{"compound": "Tl3USn2Se6", "space_group": "C2/m, No. 12", "method": "r²SCAN+rVV10", "average volume per atom [Å3/atom]": 29.3}
{"compound": "calcium cyanamide (CaCN2)", "space_group": "R-3m, No. 166", "expt.": "volume = 14.54 Å³/atom (diffraction)", "method": "PET-OMAD-S (machine-learned potential)", "average volume per atom [Å3/atom]": 14.3}